Simulation summary

| Formula | Symmetry | Case | Functional | Remark | Result | experiment |
|---|---|---|---|---|---|---|
| AcPdSb | P63/mmc | - | r2SCAN+rVV10 | - | absorption cross section per particle volume (C_abs/V) for a small sphere immersed in water, 400 to 700 nm 14 μm²/μm³; absorption cross section per particle volume (C_abs/V) for a small sphere immersed in water, 700 to 1350 nm 2.0 μm²/μm³ | - |
| melt-quenched amorphous Sb9As7Se84 | - | - | r2SCAN+rVV10 | a learned potential made the glass; this method failed its lab check; its conductivities tend to be low | Allen–Feldman κ at 600 K 0.136 W/m·K | - |
| Al3 Cu3 Ir2 | P3m1, trigonal | +1.5% biaxial strain in the (0001) plane, other dimensions held | LDA | - | electronic DOS in a window of about ±0.2 eV centered on the Fermi energy 0.310 states/eV per atom | - |
| Al2 Fe2 Pt1 Rh1 Ti2 | P-4m2, tetragonal | - | r²SCAN | doubtful: it includes the strain energy of another functional's geometry | formation energy per atom -0.71 eV/atom | - |
| WZ aluminum arsenide | - | +1% uniaxial strain along [0001] | GGA-PBEsol | - | softest optical mode frequency at q = 0 (negative if unstable) 68.52 cm⁻¹; orientationally averaged electronic relative permittivity ε_r,∞ 9.571; static refractive index n(0) averaged over directions 3.094 | unstrained AlAs (F-43m): refractive index = 3.18 (near band-gap wavelength); unstrained AlAs (phase not stated): electronic permittivity = 8.16 (printed as refractive index squared) |
| C7H10Al3FNO12P3 | P-1 | - | r2SCAN+rVV10 | - | number of electrons in occupied 2p states per F atom 5.7; occupied F 2p band centre relative to the VBM -3.29 eV | - |
| high-temperature barium metasilicate | - | N_O defect, site 4a at 0.18 0.28 0.54, in the growth that favours it most | r2SCAN with HSE06 band edges | - | defect formation energy E^f for a mid-gap Fermi level 1.54 eV | - |
| Ag1 Li1 O4 Sr2 | P4/mmm, tetragonal | - | r2SCAN+rVV10 | - | effective mass of electrons 1.01 m_e | - |
| (1 1 0) Sc4 Zn1 Zr1 surface | P4/mmm, tetragonal | 4.5 Å film | r2SCAN+D3(BJ)-ATM | - | surface energy γ 1.36 J/m2 | - |
| CaScO(BO3) | Pnma | at 300 K | r²SCAN | - | median MFP of heat-carrying phonons 8.4 nm; thermal-conductivity-weighted median phonon group velocity 3.4 km/s; median lifetime of heat-carrying phonons 2.3 ps | - |
| Al5 Ca1 Pd3 | Cmcm, orthorhombic | - | r²SCAN | - | wavelength at the reflectance minimum 460 nm; dip reflectance 39 % | - |
| Cr1 O5 Sr3 | I4/mcm, tetragonal | - | r2SCAN+U | - | n-type DOS effective mass 2.9 m_e; N_c at room temperature 1.2e+20 cm^-3; energy of the next same-spin conduction band above the lowest conduction band 0.62 eV; effective mass of a hole (m*_h) 25 m_e; hole density-of-states effective mass 26 m_e; effective density of states for holes at room temperature 3.3e+21 cm^-3 | - |
| At1 Br1 Ge1 | P3m1, trigonal | - | r2SCAN shifted to the HSE06 gap + SOC | - | long-wavelength refractive index 2.90; electronic part of the relative permittivity (ε_el) 8.42; refractive index n (λ = 589 nm) 3.54; long-wavelength refractive-index anisotropy 0.278; refractive-index anisotropy at 589 nm 0.663; photon energy hν at the 1 per micron onset of direct absorption 2.01 eV | - |
| osarsite (OsAsS) | P21/c | - | HSE | - | calculated direct gap E_g^dir 2.16 eV; calculated SOC-corrected band gap 1.74 eV; calculated SOC-corrected minimum direct gap 2.01 eV | band gap = 1.3 eV (powder, 300 K, optical) |
| Al2 Bi1 La1 O6 | R3, rhombohedral | - | r²SCAN | - | incompressibility 175 GPa | - |
| Co(VO)2(PO4)2·4H2O | P-1, triclinic | - | r2SCAN+U | - | u_rms(O) along a at 298 K 0.115 angstrom; b-axis RMS displacement of O at 298 K 0.116 angstrom; root mean square atomic displacement (O, ∥ c, 298 K) 0.109 angstrom | - |
| Pd3Ge | Immm | - | r²SCAN | - | imaginary part of the interband dielectric function at 3 eV 9.2; imaginary part of the interband dielectric function at 5 eV 6.2 | - |
| Co1 Ge1 La2 | P2_1/m, monoclinic | - | r2SCAN + SOC | - | magnetocrystalline anisotropy energy per unit volume 0.68 MJ/m³; magnetocrystalline anisotropy energy 0.44 meV per magnetic atom | - |
| Ag1 F4 Li1 | C2/c, monoclinic | - | r2SCAN shifted to the HSE06 gap | - | photon energy hν at the 1 per micron onset of direct absorption 3.63 eV; calculated excess of the optical onset over the energy gap 0.24 eV; photon energy hν at the 10 per micron onset of direct absorption 4.26 eV; α at 589 nm (direct transitions only) 0.00 per μm; ideal PCE at 0.5 μm absorber thickness (direct transitions only) 0.7 % | - |
| rock-salt barium telluride | - | 3d core orbital of tellurium, reference: NiTe2, in space group 164 | r²SCAN | - | E_B referred to the valence-band maximum (VBM) 571.16 eV; core-electron binding energy shift (ΔCEBE) -1.46 eV; initial-state contribution to the core-level shift -2.73 eV; final-state relaxation component of ΔBE 1.27 eV | - |
| Ca2 La1 O3 | P-3m1, trigonal | - | MACE-MPA-0 (machine-learned potential) | - | Voigt–Reuss–Hill shear modulus 66.67 GPa; Hill Young's modulus E_H 166.0 GPa; C11 194.3 GPa; C12 51.86 GPa; C13 66.00 GPa; C33 224.7 GPa | - |
| KInP2O7 (potassium indium diphosphate) | P2_1/c, monoclinic | (1 1 0) surface, top layer O, then a half-occupied layer of K2O2 and K | r²SCAN | - | out-of-plane displacement of outer oxygen atoms (positive away from the slab centre) 0.03 angstrom | - |
| BaMg3GeN4 | Cm | at 600 K | r²SCAN | - | median MFP of heat-carrying phonons 17 nm; thermal-conductivity-weighted median phonon group velocity 3.0 km/s; median lifetime of heat-carrying phonons 5.8 ps | - |
| amorphous Al75Si25 oxynitride with 50% N | - | - | r2SCAN+rVV10 | a learned potential made the glass | specific heat capacity in the harmonic approximation at 500 K 0.996 kJ/(kg K); specific heat capacity in the harmonic approximation at 600 K 1.06 kJ/(kg K) | - |
| La5 S4 Sb1 | I4/mmm, tetragonal | - | r2SCAN+rVV10 | - | incompressibility 77 GPa | - |
| ordered Ba0.5Sr0.5RuSi | P4mm, tetragonal | 99Ru nuclear gamma resonance (NGR) spectrum | r2SCAN+rVV10 | - | chemical isomer shift of Ru relative to ruthenium metal -0.32 mm/s; eQV_zz(Ru) 0.78 mm/s; EFG V_zz (Ru) 10.1 ×10²¹ V/m²; (V_xx − V_yy)/V_zz at the Ru site 0.05 | - |
| C6H5O4N3 | P2_1/c, monoclinic | - | DD-RSH-CAM | - | calculated DD-RSH-CAM direct–fundamental gap difference E_g,dir − E_g 0.06 eV | - |
| Au2 Mo1 Pd2 | P-3m1, trigonal | - | GGA-PBEsol | without LO-TO splitting | highest optical phonon frequency at Γ 216 cm⁻¹ | - |
| As3 Ca2 Cu4 Sn1 | P-4m2, tetragonal | - | r²SCAN | - | imaginary part of the interband dielectric function at 0.5 eV 30; imaginary part of the interband dielectric function at 0.75 eV 29; imaginary part of the interband dielectric function at 1 eV 17; imaginary part of the interband dielectric function at 1.25 eV 13; imaginary part of the interband dielectric function at 1.5 eV 8.9; imaginary part of the interband dielectric function at 2 eV 8.1 | - |
| spinel Y2ZnSe4 | - | Al_Zn defect | HSE | - | charge-state transition level (+/0) referenced to the VBM 1.04 eV; charge-state transition level (+/0) under the CBM 0.01 eV | - |
| Bi1 P3 Sc4 | P6_3/mmc, hexagonal | - | HSE | - | calculated SOC-corrected band gap 0.00 eV | - |
| cubic AlAs(111)A deposited on orthorhombic BiF3(101) | - | - | r2SCAN+rVV10 with HSE06 band edges | - | valence band lineup (AlAs measured from BiF3) 3.48 eV | - |